DFT results

| Formula | Space group | Method | Estimated Stokes shift of the Ce³⁺ emission [eV] | est. emission FWHM per band (Ce³⁺ doublet, 300 K) [meV] |
|---|---|---|---|---|
| Cs2NaGdH4F2 | No. 139 | an estimate of Ce³⁺'s light (PBEsol ΔSCF and a learned potential's force constants) | 0.27 | 304 |